Calculated properties

Ti5Cd2 (space group No. 12)
functional: PET-OMat-S (machine-learned potential)
remark: without LO-TO splitting
highest optical phonon frequency at Γ: 237 cm^-1

C12H4N4S3 (space group Pna21), at 4.5 GPa
functional: r²SCAN+D3(BJ)
remark: without LO-TO splitting
highest optical phonon frequency at Γ: 3253 cm^-1

CaMnOS (space group No. 36)
functional: PET-OMat-S (machine-learned potential)
remark: not the ground state; without LO-TO splitting
highest optical phonon frequency at Γ: 494 cm^-1

NaCaLaBr6 (space group No. 143), under biaxial strain of -2.25% in the (11-20) plane
functional: DFT (PBEsol)
remark: without LO-TO splitting
highest optical phonon frequency at Γ: 163 cm^-1

BaMg4Ge3 (space group No. 123)
functional: r2SCAN meta-GGA
remark: without LO-TO splitting
highest optical phonon frequency at Γ: 306 cm^-1

Ni2TiAl (space group No. 225)
functional: r2SCAN meta-GGA
remark: without LO-TO splitting
highest optical phonon frequency at Γ: 331 cm^-1

AuPbAsO4 (space group P-1)
functional: DFT (PBEsol)
remark: without LO-TO splitting
highest optical phonon frequency at Γ: 808 cm^-1

CrHfVO6 (space group No. 102)
functional: r²SCAN+U
remark: has imaginary modes; without LO-TO splitting
highest optical phonon frequency at Γ: 804 cm^-1

InPS2Se2 (space group No. 5)
functional: r2SCAN meta-GGA
remark: without LO-TO splitting
highest optical phonon frequency at Γ: 540 cm^-1

YGaCO (space group P63mc)
functional: SevenNet-l3i5 (machine-learned potential)
remark: without LO-TO splitting
highest optical phonon frequency at Γ: 549 cm^-1

BiSbTeSe2 (space group No. 160)
functional: r²SCAN+rVV10
remark: without LO-TO splitting
highest optical phonon frequency at Γ: 187 cm^-1
experiment: highest zone-centre phonon 186.6 cm⁻¹ (5 K, polarised Raman scattering)

CsIrS2 (space group No. 194)
functional: r2SCAN meta-GGA
remark: without LO-TO splitting
highest optical phonon frequency at Γ: 343 cm^-1